{"formula": "Sc3AuN", "sg": "R-3c", "xc": "DFT-r2SCAN", "plasma energy [eV]": 2.86, "root-mean-square Fermi velocity [×10⁵ m/s]": 2.62, "electrical resistivity times electron MFP [×10⁻¹⁶ Ω m²]": 18.1, "lowest plasma frequency ωp [eV]": 2.68, "largest principal plasma frequency [eV]": 3.20, "resistivity scaling figure of merit ρλ for the best axis [×10⁻¹⁶ Ω m²]": 14.7}
{"formula": "La5SbS4", "sg": "I4/mmm", "xc": "r2SCAN+rVV10", "bulk modulus B0 [GPa]": 77}
{"formula": "antifluorite FeLi5O4", "xc": "r2SCAN+U shifted to the HSE06 gap", "RI at 589 nm (along a)": 1.80, "refractive index along the b axis at 589 nm": 1.76, "refractive index along the c axis at 589 nm": 1.77}
{"formula": "CdYLiCl6", "sg": "P-31c, no. 163", "xc": "r2SCAN+rVV10", "energy offset between the first and second valence bands [eV]": 0.00}
{"formula": "MgGa8", "sg": "I4/mmm", "xc": "DFT-r2SCAN", "optical absorption per unit volume of a small spherical particle in water between 400 and 700 nm [μm²/μm³]": 2.3, "optical absorption per unit volume of a small spherical particle in water between 700 and 1350 nm [μm²/μm³]": 0.69}
{"formula": "VMgBaF6", "sg": "P-31c, no. 163", "xc": "r2SCAN with spin–orbit coupling", "anisotropy constant K [MJ/m³]": 0.018, "magnetocrystalline anisotropy energy [meV per magnetic atom]": 0.016, "spin magnetization μ₀M [T]": 0.25}
{"formula": "Ag3PO4", "sg": "R3c, no. 161", "xc": "DFT-PBEsol", "photon energy at which the absorption coefficient reaches 10 μm⁻¹ [eV]": 3.028, "589 nm reflectivity [%]": 16.27, "index of refraction n for 589 nm light": 2.334, "extinction coefficient k at 589 nm": 0.187, "index of refraction n for 193 nm light": 1.875, "extinction coefficient k at 193 nm": 0.953, "measured": "Ag3PO4 (P-43n): refractive index = 1.975 (powder, at 589 nm, grain immersion in index oils)"}
{"formula": "ReFr4N3", "sg": "C2/c, no. 15", "case": "N vacancy defect, at (0, 0.85, 0.25) on a 4e lattice site", "xc": "r2SCAN+rVV10 with HSE06 band edges", "remark": "The perfect crystal gains by a distortion that a defect or a carrier set off in another calculation, so it is probably unstable at 0 K, and these numbers are for the undistorted form", "ZPL (h⁺ capture at q = 0) [eV]": 1.57, "relaxation energy E_rel (hole capture, initial charge 0) [eV]": 0.26, "PL band maximum ħω_max for radiative capture of a VBM hole in charge state 0 [eV]": 1.32, "PL FWHM (300 K, hole capture, initial charge 0) [eV]": 0.27}
{"formula": "Hf2Co2H", "sg": "Cmce", "case": "(001) surface", "xc": "DFT-PBEsol", "E_vac − EF [eV]": 4.08}
{"formula": "BaTe2F10", "sg": "C2/c, no. 15", "xc": "r2SCAN+rVV10", "Bader partial charge averaged over Ba sites [e]": 1.79, "Bader partial charge averaged over Te sites [e]": 2.79, "Bader partial charge averaged over F sites [e]": -0.74}
{"formula": "2H-AlN", "case": "Na on the Al site", "xc": "r2SCAN with HSE06 band edges", "remark": "further charges may be stable", "zero-phonon line for electron capture in charge state -1 [eV]": 3.33, "structural relaxation energy after a defect of charge -1 captures an electron [eV]": 0.71, "average phonon energy for electron capture in charge state -1 [meV]": 80, "lower bound on the HR factor for electron capture at charge -1": 8.8, "classical barrier for nonradiative electron capture in the -1 charge state [eV]": 2.44, "free-to-bound emission peak (radiative electron capture, initial q = -1) [eV]": 2.63}
{"formula": "Sn2Mg2As3P", "sg": "C2, no. 5", "case": "recoil-free γ-ray resonance absorption by tin-119", "xc": "r2SCAN+rVV10", "Sn Mössbauer isomer shift with respect to CaSnO3 or SnO2 [mm/s]": 1.69, "QS(Sn) [mm/s]": 0.05, "Sn-site Vzz [×10²¹ V/m²]": -0.55, "ηQ(Sn)": 0.85}
{"formula": "SnSb4Te", "sg": "P2/m, no. 10", "xc": "r2SCAN+rVV10", "calculated energy band gap [eV]": 0.00}
{"formula": "Mo2Nb2S5Se3", "sg": "P1, no. 1", "case": "Sb on the Se site (site 1 of 3), substitution level 1/6", "xc": "DFT-r2SCAN", "D(E) averaged from about 0.4 eV below to about 0.4 eV above EF [states/eV per atom]": 0.524}
{"formula": "NbTl3S4", "sg": "I-43m, no. 217", "xc": "DFT-HSE06", "electronic dielectric constant": 6.50, "index of refraction": 2.55, "optical birefringence": 0.000, "sub-bandgap reflectance": 0.191, "electronic polarizability αe [Å³ per formula unit]": 34.4}
{"formula": "NaKSb2O4", "sg": "C2, no. 5", "xc": "PBEsol+D3(BJ)", "calculated energy band gap [eV]": 1.96}